crystal  space group  case  lab value  functional  remark  result
tetragonal Sr2TlCsCl6  I4/mmm  -  -  r2SCAN  -  formation energy with respect to competing phases 96 meV per atom
tetragonal PbCdSe2  P-4m2  -  -  LDA  -  effective mass of electrons 0.28 m_e
trigonal ordered Mg0.25Cd0.25Zn0.5S  P3m1  under uniaxial strain of -2% in the [0001] direction  -  PBEsol+D3(BJ)  -  calculated minimum direct band gap 1.518 eV
orthorhombic LiBO2  Pca21  -  LiBO2 (P21/c): density 2.223 g/cm³ (298 K)  r2SCAN  -  mass density 2.89 g/cm³; E_coh per atom 5.92 eV atom⁻¹
white tin (Sn)  -  +4.5% biaxial (001) strain at constant perpendicular cell length  -  PBEsol  -  average DOS within approximately ±0.2 eV of the Fermi level 0.530 states/eV per atom; Fermi velocity averaged over the Fermi surface 12.21 10⁵ m/s; Drude ħω_p (rms average over x, y and z) 8.947 eV; Drude plasma frequency for light polarized in the basal plane 9.286 eV; free-carrier plasma energy in the c direction 8.228 eV; ρ × λ (directional average) 8.151 10⁻¹⁶ Ω m²
tetragonal InCuTe2  I-42d  at 3 GPa  InCuTe2 (I-42d) at ambient pressure: band gap 1.06 eV  r2SCAN  -  calculated band gap E_g 0.66 eV
BaGaAlTe4  I222  -  -  LDA  -  hole eff. mass (directional harmonic avg.) 0.288 m_e
CaGaAl  Pnma  wavelength: 260, thickness: 10  -  r2SCAN  -  mean absorption cross section per unit volume of a small sphere in water at wavelengths from 400 to 700 nm 10.0 μm² per μm³; mean absorption cross section per unit volume of a small sphere in water at wavelengths from 700 to 1350 nm 4.1 μm² per μm³; imaginary part of the interband dielectric function averaged over 800–2500 nm 26.8
cubic SnAuLa  F-43m  -  -  r²SCAN+rVV10, from the elastic constants  -  compressional wave speed in the polycrystal 3.66 km/s; polycrystalline shear wave velocity v_s 1.88 km/s; elastic Debye temperature 206 K
zinc-blende InSb  F-43m  -  highest zone-centre phonon 180 cm⁻¹ (zinc blende, Raman spectroscopy)  PBEsol  without LO-TO splitting  maximum zone-center phonon frequency (no LO-TO splitting) 173 cm^-1
cubic Re3Mo5  Im-3m  -  -  PBEsol  -  electron-phonon-coupling-weighted log-average phonon energy 15.8 meV; London penetration depth λ_L in the clean limit 34 nm; superconducting coherence length in the clean limit 24 nm; Fermi-surface variation of the superconducting energy gap Δ 36 %; λ_ep⟨(ħω)²⟩ 379 meV²
trigonal GaCuAg  P3m1  -  -  r2SCAN  -  elastic constant C13 73.74 GPa; elastic constant C33 178.2 GPa; elastic constant C44 22.16 GPa; Drude ħω_p (rms average over x, y and z) 8.640 eV; Drude plasma frequency for light polarized in the basal plane 8.793 eV; free-carrier plasma energy in the c direction 8.325 eV
Nb4CoP  P4/mcc  -  -  r²SCAN+rVV10  -  calculated band gap E_g 0.00 eV
wurtzite BP  -  -  BP (diamond-like, F-43m): bulk modulus 174 GPa  LDA  -  bulk modulus B_0 175 GPa
fcc ScH2  -  -  -  PBEsol with the coupling to phonons  -  electronic specific heat coefficient γ 2.05 mJ/(mol K²)
trigonal ordered Cd0.5Zn0.5O  P3m1  under biaxial strain of +1.5% in the (10-10) plane  -  r2SCAN  -  calculated minimum direct band gap 0.388 eV